{"compound": "ordered AlSi0.25Ge0.75P", "space_group": "Cm", "system": "ε_biax = -1% in the (001) plane", "method": "PBEsol", "remark": "doubtful", "static dielectric constant": 13}
{"compound": "AgGaTeSe", "space_group": "Cc", "system": "substitutional fluorine on the tellurium site (F_Te), at the allowed chemical potentials that minimize its formation energy", "method": "r2SCAN+rVV10 with HSE06 band edges", "formation energy with Fermi level in mid gap [eV]": 1.78}
{"compound": "ordered Cs0.5K0.5EuSb", "space_group": "P4mm", "method": "r2SCAN+U", "mean spins with what they induce (Eu) [μB]": 6.95}
{"compound": "orthorhombic cadmium diphosphide", "system": "substitutional oxygen on the phosphorus site (O_P), on the 4a site, fractional coordinates 0.01, 0.73, 0.15", "method": "r2SCAN with HSE06 band edges", "zero phonon line (electron capture at charge 0) [eV]": 1.09, "relaxation energy (electron capture at charge 0) [eV]": 0.38, "mean phonon energy (electron capture at charge 0) [meV]": 24, "lower bound on the Huang Rhys factor (electron capture at charge 0)": 15.6, "classical barrier to nonradiative capture (electron capture at charge 0) [eV]": 0.34, "emission peak if radiative (electron capture at charge 0) [eV]": 0.71}
{"compound": "ZnCdSe (Zn fraction 0.5)/Zn0.5625Cd0.3125Mg0.125Se0.375Te0.625 heterojunction, coherently strained to (001)-oriented InP", "method": "HSE06 + SOC", "electron barrier from the first layer into the second [eV]": 0.563, "hole barrier from the first layer into the second [eV]": -0.681, "theoretical first layer's gap [eV]": 1.75, "theoretical second layer's gap [eV]": 1.63}
{"compound": "YPaS3", "space_group": "Pnma", "method": "r2SCAN", "volume [Å³/atom]": 22}
{"compound": "SnP3 (tin triphosphide)", "space_group": "Pmm2", "system": "at the lattice parameters of SnAs3", "method": "HSEsol", "lowest optical phonon at the zone centre (negative if imaginary) [cm⁻¹]": -269.1}
{"compound": "wurtz-stannite Li2CdSnS4", "observed": "volume 22.48 Å³/atom (296 K, diffraction)", "method": "r2SCAN", "volume [Å³/atom]": 23}
{"compound": "C13H14O2S2", "space_group": "P-1", "method": "r2SCAN+rVV10", "energy above hull [meV/atom]": 188, "cohesive energy [eV/atom]": 4.79, "density [g/cm³]": 1.47}
{"compound": "InAl2Sb3", "space_group": "Cmc21", "method": "the study of doping limits (r2SCAN+rVV10, against HSE06's band edges)", "p-type doping limit above the valence-band top [eV]": -0.69, "n-type doping limit below the conduction-band bottom [eV]": -0.09}
{"compound": "BaMgPtGa2", "space_group": "Imm2", "method": "r2SCAN", "volume [Å³/atom]": 23}
{"compound": "Fe2V3P6O24Te", "space_group": "P1", "method": "r2SCAN+U", "mean Bader charge (Fe) [e]": 1.58, "mean Bader charge (V) [e]": 2.17, "mean Bader charge (P) [e]": 3.90, "mean Bader charge (O) [e]": -1.48, "mean Bader charge (Te) [e]": 2.56}
{"compound": "Zr2Ni9Cu", "space_group": "P4/mmm", "method": "r2SCAN", "states at the Fermi level [per eV per atom]": 0.53}
{"compound": "cubic YH2(111)/cubic TaN(100) junction, lattice match 2", "method": "r2SCAN+rVV10", "work of separation [J/m²]": 2.06, "shortest distance across [Å]": 1.93, "contact potential [eV]": 0.0428}
{"compound": "ordered Cs0.5Na0.5SH", "space_group": "I4/m", "method": "r2SCAN", "volume [Å³/atom]": 23}
{"compound": "RaBeSiO4", "space_group": "Cm", "method": "r2SCAN shifted to the HSE06 gap", "onset of direct absorption at 1 per μm [eV]": 7.09, "theoretical onset above band gap [eV]": 1.30, "onset of direct absorption at 10 per μm [eV]": 7.58, "direct absorption at 589 nm [per μm]": 0.00, "efficiency of an ideal solar cell 0.5 μm thick by direct absorption [%]": 0.0}
{"compound": "BaPd2Si", "space_group": "Pmmn", "method": "r2SCAN", "electrons per atom (filled shells, Ba 5p)": 6.0, "band centre from the Fermi level (filled shells, Ba 5p) [eV]": -14.11, "electrons per atom (filled shells, Pd 4d)": 9.4, "band centre from the Fermi level (filled shells, Pd 4d) [eV]": -3.52, "electrons per atom (filled shells, Si 3p)": 3.2, "band centre from the Fermi level (filled shells, Si 3p) [eV]": -3.23}
{"compound": "Au(110)/single-layer MoTe2 junction", "method": "r2SCAN+rVV10", "unrelaxed work of separation [J/m²]": 0.895, "spacing [Å]": 2.61, "work function of the contact [eV]": 5.00, "change of vacuum level on adding the sheet [eV]": -0.777}
{"compound": "Ag5Al", "space_group": "P4/mmm", "system": "neutral aluminum interstitial (Al_i), in the silver-rich limit, using a cell of 24 atoms", "method": "r2SCAN", "formation energy [eV]": 2.6}
{"compound": "Zr2Pd2AlBi", "space_group": "I-42d", "method": "HSE06", "theoretical band gap [eV]": 0.7}
{"compound": "jalpaite Ag3CuS2", "system": "at the r²SCAN equilibrium geometry", "observed": "band gap 1.05 eV (tetragonal, 298 K, direct, approximate value)", "method": "PBE0", "theoretical band gap [eV]": 1.6}
{"compound": "ordered TiNi2Ga0.5Al0.5", "space_group": "P-3m1", "method": "r2SCAN", "unscreened plasma energy of free electrons [eV]": 4.03, "least unscreened plasma energy over polarisations [eV]": 3.33, "lowest plasmon [eV]": 15.39, "sunlight absorbed by an opaque piece [%]": 46, "daylight through a 10 nm film [%]": 16, "width of hyperbolic range [eV]": 0.00}
{"compound": "Sn2PbSi5", "space_group": "P-42m", "method": "HSE06", "lowest optical phonon at the zone centre (negative if imaginary) [cm⁻¹]": 61.24}
{"compound": "Cu2CdSnSTe3", "space_group": "Cm", "system": "substitutional selenium on the tellurium site (Se_Te) (site 2 of 2), 1 out of 12", "method": "HSE06", "remark": "doubtful", "theoretical widest gap near the Fermi level [eV]": 0.770}